compound, symmetry, system, method, remark, highest-frequency Γ mode without LO–TO splitting [cm^-1], measured
triclinic ordered InI0.5Br0.5, No. 2, -, LDA, without LO-TO splitting, 204, -
Cu3Au-type Pt3Mn, -, -, MACE-MPA-0 (machine-learned potential), without LO-TO splitting, 188, -
orthorhombic Y2TeSe2, No. 71, -, r²SCAN+rVV10, without LO-TO splitting, 203, -
Al2AsSb, P-4m2, -, r²SCAN, without LO-TO splitting, 365, -
orthorhombic In3Zr5, No. 65, -, PET-OMAD-S (machine-learned potential), without LO-TO splitting, 199, -
tetragonal SnCdPb2Te4, No. 99, ε_biax = -2.4% in the (110) plane, r²SCAN, without LO-TO splitting, 132, -
Th(SeO3)2, P21/c, -, r²SCAN, without LO-TO splitting, 858, -
BaSeBr, Immm, -1.5% uniaxial strain along [010], r²SCAN, without LO-TO splitting, 273, -
tetragonal MoW2Ta2, No. 107, -, SevenNet-l3i5 (machine-learned potential), without LO-TO splitting, 205, -
hexagonal CSi3, No. 187, -, PET-OMat-S (machine-learned potential), without LO-TO splitting, 753, -
orthorhombic ScCoCsSe3, No. 63, -, r²SCAN+rVV10, without LO-TO splitting, 274, -
trigonal TiGe2O6, No. 162, -, PBEsol, without LO-TO splitting, 742, -
trigonal CaSr2Te3, No. 164, -, r²SCAN+rVV10, without LO-TO splitting, 203, -
Pb3Zn2Se5, R3m, +2% biaxial strain in the (0001) plane, rVV10, without LO-TO splitting, 225, -
trigonal Mo2ZrSiC4, No. 156, -, PET-OMat-S (machine-learned potential), without LO-TO splitting, 735, -
carbon dioxide-III, No. 64, "biaxially strained by +2.25% in the (010) plane, cell otherwise fixed", HSE06+D3, without LO-TO splitting, 2452, "CO2 (alpha-CO2 (cubic), Pa-3): highest zone-centre phonon 2344 cm⁻¹ (film, 65 K, infrared transmission spectroscopy)"
monoclinic barium diselenite (BaSe2O5), No. 14, -, r²SCAN, without LO-TO splitting, 875, -
orthorhombic La2BaS4, No. 62, -, r²SCAN+rVV10, without LO-TO splitting, 304, -
monoclinic Ni3Pt4Co2, No. 12, -, EAM (force field), without LO-TO splitting, 260, -
K4SnTe2Se2, Pnma, -, r²SCAN+rVV10, without LO-TO splitting, 255, -
hexagonal tin selenide (SnSe), No. 186, at the lattice parameters of GeSe, rVV10, without LO-TO splitting, 220, -
Ga3Al2P4Sb, R3m, -, PBEsol, without LO-TO splitting, 436, -
tetragonal Pb3S2Se, No. 139, P = 1 GPa, PBEsol, without LO-TO splitting, 190, -
cubic CrAg3Se4, No. 215, -, r²SCAN+rVV10, without LO-TO splitting, 283, -